Simulation summary

Within r2SCAN meta-GGA, Cd₂PbS₃ (Imm2, No. 44) is found to have a lattice constant a of 4.224 Å, a lattice constant b of 13.29 Å, a lattice constant c of 6.069 Å, a density of 5.148 g/cm³, a mean distance to the nearest neighbour of 2.587 Å and a mean distance from S to its 3 nearest neighbours of 2.579 Å. Al₃Zn₄PdLa₂ (P4̄m2, No. 115) was studied in r2SCAN meta-GGA, where its colour CIELAB (L*) equals 81, its colour CIELAB (a*) equals 0.00, its colour CIELAB (b*) equals 5 and its colour CIELAB (C*) equals 5. Within r2SCAN meta-GGA, Ba3Ag2Al4 (C2/m) is found to have an elastic constant (C44) of 20.1 GPa, an elastic constant (C55) of 7.0 GPa, an elastic constant (C66) of 20.1 GPa, an elastic constant (C15) of 5.9 GPa, an elastic constant (C25) of 4.2 GPa and an elastic constant (C35) of -6.0 GPa. Within HSE06 hybrid DFT, anti-Ruddlesden–Popper Bi₂Ca₄O (+3% biaxial strain in the (100) plane) is found to have a theoretical band gap of 1.31 eV. Within DFT (PBEsol), Cu₃CsSe₂ (P3̄m1, No. 164) is found to have a bulk modulus of 19 GPa. A H interstitial defect in Al₄CdSb₄S (R3m, No. 160) (in the growth that favours it most) was studied in r²SCAN+rVV10 with HSE06 band edges, where its formation energy with Fermi level at valence band top (charge +1) equals 1.29 eV and its formation energy with Fermi level at valence band top (charge -1) equals 2.24 eV. Within r2SCAN meta-GGA, AuCu₃Sr₄ (Pmm2, No. 25) is found to have a resistivity times mean free path along worst axis of 32.2 ×10⁻¹⁶ Ω m². VU₂Ba₃O₉ (P3̄m1, No. 164) was studied in HSE06 hybrid DFT, where its sizes of the largest moments within atomic spheres (V) equals 2.13 μB and its sizes of the largest moments within atomic spheres (U) equals 0.91 μB. Ga₉Pt₂Sr₃ (Immm, No. 71) was studied in r2SCAN meta-GGA, where its interband ε2 (0.5 eV) equals 58, its interband ε2 (0.75 eV) equals 53, its interband ε2 (1 eV) equals 45, its interband ε2 (1.25 eV) equals 32, its interband ε2 (1.5 eV) equals 26 and its interband ε2 (2 eV) equals 20. Within r²SCAN-L, ZrHfSi₂C₄ (P3m1, No. 156) is found to have a hole mass (harmonic mean over directions) of 2.167 m_e and a median energy of the optical transitions of 3.659 eV. AgInF4 (P21/c) was studied in r²SCAN with spin–orbit coupling, where its valence spin splitting equals 0.00 meV, its valence spin splitting coefficient α equals 0.00 eV Å, its conduction spin splitting equals 0.00 meV and its conduction spin splitting coefficient α equals 0.00 eV Å. Within HSE06 with spin–orbit coupling, Ge/Al₀.₀₆₂₅Ga₀.₉₃₇₅As₀.₅P₀.₅, (110) orientation, at the in-plane lattice constant of GaAs (remark: this method failed a lab check: barrier for electrons) is found to have an electron barrier from the first layer into the second of 0.200 eV. Electron transport in fergusonite yttrium orthoniobate (C2/c, No. 15) was studied in HSE06 with spin–orbit coupling, where its Seebeck coefficient at 300 K (doping 1e+18 per cm³) equals -662 μV/K, its Seebeck coefficient at 300 K (doping 1e+19 per cm³) equals -464 μV/K, its Seebeck coefficient at 300 K (doping 1e+20 per cm³) equals -269 μV/K and its Seebeck coefficient at 300 K (doping 1e+21 per cm³) equals -108 μV/K. Within r²SCAN+rVV10, the (0001) SnSb₂Te₄ surface (R3m, No. 160) is found to have a surface energy of 0.17 J/m². Within r2SCAN meta-GGA, the (101̄0) Ti₄Y₂Ba₆O₁₇ surface (P6₃/mmc, No. 194) (Ba₂O₄ (out of Ba₄Ti₄O₆) termination above 2 O, Ba₂Ti₄O₂ (out of Ba₄Ti₄O₆) and 8 O) is found to have a surface energy of 1.49 J/m². NiCuO₂ (P6₃/mmc, No. 194) was studied in r2SCAN meta-GGA, where its Curie temperature equals 326 K, its mean field temperature equals 384 K, its Curie Weiss temperature equals 384 K and its magnon bandwidth equals 292 meV. Pd₂RhFe₃ (Cmmm, No. 65) was studied in r2SCAN meta-GGA, where its site moments (Rh) equals 0.90 μB and its site moments (Pd) equals 0.39 μB. Within r2SCAN meta-GGA, HoRh3Si2 (P6/mmm) is found to have an electrons per atom (filled shells, Ho 5d) of 2.0, a band centre from the Fermi level (filled shells, Ho 5d) of -2.91 eV, an electrons per atom (filled shells, Rh 4d) of 8.4, a band centre from the Fermi level (filled shells, Rh 4d) of -3.24 eV, an electrons per atom (filled shells, Si 3p) of 2.7 and a band centre from the Fermi level (filled shells, Si 3p) of -4.42 eV. Within DFT (PBEsol), ZrSnS3 (Pnma) is found to have a theoretical band gap of 0.75 eV. Experimentally, ZrSnS3 (Pnma) has a band gap of 1.21 eV (powder, optical measurement). Within HSE06+BSE, CH₃Cl (Cmc2₁, No. 36) (at 3 GPa) is found to have a binding energy of the lowest direct exciton of 2.311 eV and a refractive index at 589 nm with excitons of 1.806. Within r2SCAN meta-GGA, disodium calcium diphosphate (P1̄, No. 2) is found to have an electrons per atom (filled shells, P 3p) of 1.1, a band centre from the valence band top (filled shells, P 3p) of -4.59 eV, an electrons per atom (filled shells, O 2p) of 5.1 and a band centre from the valence band top (filled shells, O 2p) of -2.28 eV. SnCaRb₂Br₆ (P2₁/c, No. 14) was studied in r²SCAN+rVV10, where its mean Bader charge (Rb) equals 0.86 e, its mean Bader charge (Ca) equals 1.56 e, its mean Bader charge (Sn) equals 1.22 e and its mean Bader charge (Br) equals -0.75 e. W₇ULu₁₅SbO₄₈ (P1, No. 1) was studied in r²SCANh, where its volume equals 12.1 Å³ per atom. C₁₈H₈B₂N₄S₄ (P1̄, No. 2) was studied in r²SCAN+rVV10, where its hole mass (at 3° from b) equals 1.4 m_e, its hole mass (at 8° from the normal to the ab plane) equals 9.5 m_e and its hole mass (at 2° from the normal to the bc plane) equals 27 m_e.